First-principles data

Cu2SO4 (copper(I) sulfate) (#15); HSE06; calculated lowest direct bandgap 3.30 eV; calculated electronic band gap E_g with SOC included 3.04 eV
Tl2S (thallium(I) sulfide) (#164), at the lattice parameters of Tl2Se; LDA (remark: doubtful: it relaxed to a cell whose proportions differ from the given one's by over 8%); D(E) averaged from about 0.2 eV below to about 0.2 eV above E_F 0.032 states/eV per atom; Hill-averaged shear modulus G_H 11.64 GPa; Young's modulus E in the Hill approximation 29.39 GPa; elastic stiffness constant C11 44.42 GPa; elastic stiffness constant C12 14.97 GPa; elastic stiffness constant C13 15.56 GPa
K2LiBS3 (#5); r2SCAN; electric field gradient V_zz at Li 0.083 ×10²¹ V/m²; asymmetry parameter η of the Li EFG tensor 0.39; magnitude of e²qQ/h at the Li site 0.080 MHz; highest zero-field quadrupole resonance frequency of the Li nuclei 0.041 MHz; electric field gradient V_zz at B 2.35 ×10²¹ V/m²; asymmetry parameter η of the B EFG tensor 0.14
Ag5CuF8 (I-4); r2SCAN; F_vib(50 K) 32 meV per atom; F_vib(100 K) 27 meV per atom; F_vib(298 K) -28 meV per atom; F_vib(600 K) -170 meV per atom; F_vib(1000 K) -418 meV per atom
NbW2Mo8 (#12), -2.4% (010) biaxial strain; LDA; D(E) averaged from about 0.4 eV below to about 0.4 eV above E_F 0.560 states/eV per atom
Bi2Ge3Se6 (#8); HSE06; calculated lowest direct bandgap 0.85 eV
clinohedrite (CaZnSiO4·H2O); r2SCAN; mean net atomic charge of Ca from Bader analysis 1.64 e; mean net atomic charge of Zn from Bader analysis 1.35 e; mean net atomic charge of H from Bader analysis 0.63 e; mean net atomic charge of Si from Bader analysis 3.30 e; mean net atomic charge of O from Bader analysis -1.51 e
WMo2S6 (Cm), sheet, 4 layers; r2SCAN+D3(BJ); cleavage energy 0.47 J m⁻²
Pt4Au7Cd (P3m1); r2SCAN; ΔH_f -0.05 eV atom⁻¹
orthorhombic calcium ferrate(IV); r2SCAN+U; CIELAB lightness L* 58; CIELAB a* -1; colour coordinate b* -9; chroma in the CIE L*a*b* colour space 9
single-layer MoSSe (Se side down) on a Rh(111) electrode; r2SCAN+rVV10; ideal work of separation (unrelaxed) 1.394 J m⁻²; equilibrium interlayer distance d_eq 2.369 Å; WF of the contact 5.231 eV; ΔE_vac on adding the sheet 0.117 eV
C6H13FO5 (#4); HSE06; calculated band-gap energy 7.21 eV
KLi3PbO4 (#2); r2SCAN; minimum lithium–oxygen bond distance d_min 1.94 Å; minimum lead–oxygen bond distance d_min 2.07 Å; minimum potassium–oxygen bond distance d_min 2.62 Å
CoSeS (#198); the study of a magnetic slab (r2SCAN); increase in the most magnetic element's local moment at the surface 0.00 μB
Ti2NSb (#160); r2SCAN; mean atomic volume 14.5 A^3/atom
Sr4CaTe5 (I4/mmm), (001) surface, ending in SrTe over SrTe and CaTe, from the bulk band edges; HSE06; surface IP 4.86 eV
Li8HgAl2 (R-3m); r2SCAN; unscreened Drude plasma energy 5.57 eV; lowest of the three principal unscreened plasma energies 5.32 eV; ħω of the lowest plasmon 2.58 eV; energy width of the transparent range above the plasmon 0.00 eV; −ε′/ε″ (633 nm) 3.0; solar absorptance α_s (opaque) 25 %
RbNd2CuSeS3 (Cmcm); HSE06 (remark: 4f levels left out); calculated lowest direct bandgap 1.69 eV
SnGeTe2 (#6), absolute temperature 300 K; r2SCAN+rVV10; 50% quantile of the κ_L-weighted phonon frequency distribution 48 1/cm; 90% quantile of the κ_L-weighted phonon frequency distribution 107 1/cm
CoGa3 (#136); vdW-DF3-opt2; mean atomic volume 15.6 A^3/atom [measured: volume = 15.64 Å³/atom (diffraction)]
non-crystalline La0.4O0.6, Cu_i center, averaged over sites; HSE06 (remark: this method missed its lab check; a learned potential made the glass; only 1 of 5 sites gave a value); vertical (Franck–Condon) +2 → +3 transition level above the VBM -0.31 eV; vertical (Franck–Condon) +2 → +3 transition level below the CBM 5.01 eV
C11H15ClN2O2 (P21/m); r2SCAN; E_g (r2SCAN, no SOC) 1.84 eV
C10H20N6NiO8S2 (#2); r2SCAN+rVV10 shifted to the HSE06 gap; optical absorption edge at 1 μm⁻¹ (direct transitions only) 5.20 eV; calculated absorption edge offset above E_g 1.47 eV; optical absorption edge at 10 μm⁻¹ (direct transitions only) 5.48 eV; linear absorption coefficient (direct transitions, 589 nm) 0.00 per μm; ideal solar cell efficiency for a 0.5 μm thick absorber with direct absorption only 0.2 %
Ca2ZrPt4Ga3 (P-4m2); r2SCAN; incompressibility 118 GPa